Within r²SCAN, Sr3SmRhO6 [R-3c] is found to have a constant-volume heat capacity (Cv, 50 K) of 42 J/(mol K), a constant-volume heat capacity (Cv, 100 K) of 111 J/(mol K), a constant-volume heat capacity (Cv, 200 K) of 194 J/(mol K), a constant-volume heat capacity (Cv, 298 K) of 230 J/(mol K), a constant-volume heat capacity (Cv, 600 K) of 262 J/(mol K) and a constant-volume heat capacity (Cv, 1000 K) of 270 J/(mol K).

Within r²SCAN, FeAu2 [I4/mmm] is found to have an energy above the ground-state hull of 51 meV per atom, a cohesive energy of 3.79 eV per atom, an electronic density of states at the Fermi level N(E_F) of 0.57 per eV per atom, a band-structure Sommerfeld coefficient γ_band of 4.05 mJ/(mol K²), a crystal density of 15.59 g/cm3 and a formation energy E_f calculated with spin–orbit coupling (SOC) of 0.035 eV per atom.

ZrCu2P2 [Cmcm] was studied in r²SCAN, where its energy above the ground-state hull equals 79 meV per atom, its cohesive energy equals 4.75 eV per atom, its electronic density of states at the Fermi level N(E_F) equals 0.26 per eV per atom, its band-structure Sommerfeld coefficient γ_band equals 3.05 mJ/(mol K²) and its crystal density equals 6.52 g/cm3.

Within r²SCAN, YScSi [I4/mmm] is found to have an energy above the ground-state hull of 0.0 meV per atom, a cohesive energy of 5.01 eV per atom, an electronic density of states at the Fermi level N(E_F) of 0.54 per eV per atom, a band-structure Sommerfeld coefficient γ_band of 3.84 mJ/(mol K²) and a crystal density of 3.91 g/cm3.

Within r²SCAN, VNi5Pt2 [Pbam] is found to have an energy above the ground-state hull of 27 meV per atom, a cohesive energy of 5.13 eV per atom, an electronic density of states at the Fermi level N(E_F) of 1.21 per eV per atom, a band-structure Sommerfeld coefficient γ_band of 22.88 mJ/(mol K²), a crystal density of 12.67 g/cm3 and a formation energy E_f calculated with spin–orbit coupling (SOC) of -0.222 eV per atom.

Ba2Cu2In [Cmmm] was studied in r²SCAN, where its energy above the ground-state hull equals 97 meV per atom, its cohesive energy equals 3.02 eV per atom, its electronic density of states at the Fermi level N(E_F) equals 0.62 per eV per atom, its band-structure Sommerfeld coefficient γ_band equals 7.30 mJ/(mol K²) and its crystal density equals 5.76 g/cm3.

Within r²SCAN, ordered Ta2.5Nb2.5Ir [C2/m] is found to have an energy above the ground-state hull of 79 meV per atom, a cohesive energy of 7.46 eV per atom, an electronic density of states at the Fermi level N(E_F) of 0.50 per eV per atom, a band-structure Sommerfeld coefficient γ_band of 7.08 mJ/(mol K²), a crystal density of 14.07 g/cm3 and a formation energy E_f calculated with spin–orbit coupling (SOC) of -0.287 eV per atom.

Within r²SCAN, SC16 gallium arsenide (GaAs) [Pa-3] is found to have a constant-volume heat capacity (Cv, 50 K) of 14.4 J/(mol K), a constant-volume heat capacity (Cv, 100 K) of 30.8 J/(mol K), a constant-volume heat capacity (Cv, 200 K) of 43.4 J/(mol K), a constant-volume heat capacity (Cv, 298 K) of 46.8 J/(mol K), a constant-volume heat capacity (Cv, 600 K) of 49.0 J/(mol K) and a constant-volume heat capacity (Cv, 1000 K) of 49.6 J/(mol K). In experiments on GaAs (F-43m), the heat capacity is 46.2 J/(mol K) (298.15 K, evaluated compilation).

MgAu [I4_1/amd] was studied in a learned potential, quasi-harmonic to first order, at constant pressure, without any electrons' part, on a structure that the potential relaxed and DFT didn't, where its constant-pressure heat capacity at 300 K from a machine-learning potential equals 49.2 J/(mol K). Experiment gives MgAu (Pm-3m) a heat capacity of 49.8 J/(mol K) (290 to 373 K, mean over 17-100 C).

amorphous silicon magnesium phosphorus oxide (Si0.74Mg0.2P0.06O1.83) was studied in r2SCAN+rVV10 (remark: a learned potential made the glass; the cells have voids), where its vibrational entropy (300 K) equals 1.77 k_B per atom and its phonon zero-point energy equals 100 meV per atom.

Ca2Pt3AgAl4 [P-4m2] was studied in r²SCAN, where its energy above the ground-state hull equals 35 meV per atom, its cohesive energy equals 4.75 eV per atom, its electronic density of states at the Fermi level N(E_F) equals 0.52 per eV per atom, its band-structure Sommerfeld coefficient γ_band equals 12.2 mJ/(mol K²), its crystal density equals 7.67 g/cm3 and its formation energy E_f calculated with spin–orbit coupling (SOC) equals -0.893 eV per atom.

Within r²SCAN, Ta4CuP [P4/mcc] is found to have an energy above the ground-state hull of 69 meV per atom, a cohesive energy of 6.90 eV per atom, an electronic density of states at the Fermi level N(E_F) of 0.68 per eV per atom, a band-structure Sommerfeld coefficient γ_band of 9.54 mJ/(mol K²), a crystal density of 14.5 g/cm3 and a formation energy E_f calculated with spin–orbit coupling (SOC) of -0.386 eV per atom.